| formula | symmetry | system | theory | remark | result | observed |
|---|---|---|---|---|---|---|
| zinc blende cadmium telluride | - | biaxial ε_∥ = +2%, (001) plane | PET-OMAD-S (machine-learned potential) | - | energy relative to the unstrained cell 3.240 meV/atom; mean in-plane stress, positive in tension 0.772 GPa | - |
| LiAlSi | F-43m | -1% biaxial strain in the (110) plane | LDA | - | volume 17 Å³ per atom | unstrained LiAlSi (F-43m): volume 17.38 Å³/atom (diffraction) |
| K4CaZnO4 (potassium calcium zinc oxide) | #23 | - | HSE06 | - | calculated least direct gap 3.77 eV | - |
| 350 °C-annealed GaSb with an AlSb content of 40% and zinc doping of 10^18 cm⁻³ (growth conditions: 520 °C, anion share 0.5, 10^−3 bar hydrogen) | - | - | HSE (33% exact exchange) defect energies in mass action | in holes, at the solubility limit | log10 of the doping limit per cm³ 20.10 | - |
| RuO2 (ruthenium(IV) oxide) | #136 | biaxial ε_∥ = +1%, (001) plane | r2SCAN | - | resistivity at 300 K 38 μΩ cm | unstrained RuO2 (P42/mnm): resistivity 36.1 μΩ cm (single crystal, 300 K) |
| rock salt cesium hydride | #225 | - | HSE06@PBE | - | calculated band gap 3.2 eV | band gap 4.4 eV (at zero pressure) |
| LuNiSi2P | #65 | nonmagnetic calculation | r2SCAN | - | density 6.95 g/cm³; cohesive energy 5.08 eV/atom; states at Fermi level 0.17 per eV per atom | - |
| Co2CrO6 (cobalt chromium oxide) | #12 | - | PET-OMat | - | rise of pressure for each kelvin at fixed volume and 300 K by a learned potential 3.40 MPa/K | - |